Computed values

hybrid DFT (HSE06) gives mullite-type Bi₂Fe₂Al₂O₉ a calculated band gap of 3.72 eV.

DD-r2SCANH predicts that CdAs2 (I4122) (-4.5% biaxial strain in the (110) plane, other dimensions held) has a calculated band gap of 1.28 eV. Experiment gives unstrained CdAs2 (I4122) a band gap of 1.0 eV (298 K).

r2SCAN+rVV10 predicts that Sr2SnBi2 (Immm) has a calculated band gap of 0.00 eV.

r2SCAN+rVV10 gives Pd₂O(SO₄) (I-42d) a calculated band gap of 0.39 eV.

hybrid DFT (HSE06) gives Mg₂SnNb₂O₈ (C2/c) a calculated band gap of 3.41 eV.

DFT (r2SCAN) predicts that Pt3In5Sn (C2/c) has a calculated band gap of 0.00 eV.

revPBE+D3 gives Tl2Cu2SnS4 (Ibam) (remark: D3 may have made this false) a calculated band gap of 0.34 eV. When it is measured, the band gap is 1.4 eV (powder).

hybrid DFT (HSE06) predicts that orthorhombic PdS₂ (Pbca) has a calculated band gap of 0.86 eV. Experimentally, PdS2 (Pbca) has a band gap of 0.7 eV.

DFT (r2SCAN) predicts that Cs₂ZrAs₂O₆ (P-3m1) has a calculated band gap of 3.51 eV.

hybrid DFT (HSE06) gives C₃H₆F₃O₃SSe₂ (P-1) a calculated band gap of 1.93 eV.

hybrid DFT (HSE06) predicts that Ta2Co (I4/mcm) has a calculated band gap of 0.00 eV. As measured, Ta2Co (I4/mcm) has a band gap of 0 eV (C16, a metal, no gap).

hybrid DFT (HSE06) gives Zr₆MnInBi (P-6) a calculated band gap of 0.00 eV.

hybrid DFT (HSE06) gives AlScN2 (C2/m) (-3% biaxial strain in the (100) plane) a calculated band gap of 1.65 eV.

DFT (r2SCAN) gives In₂Al₄N₅Sb (P3m1) a calculated band gap of 0.00 eV.

hybrid DFT (HSE06) gives ordered Si₀.₃Ge₀.₇ (R3m) ((0001) biaxial strain, ε = -1%) a calculated band gap of 0.86 eV.

hybrid DFT (HSE06) predicts that Ba₂AgAsO₆ (I4/m) has a calculated band gap of 1.66 eV.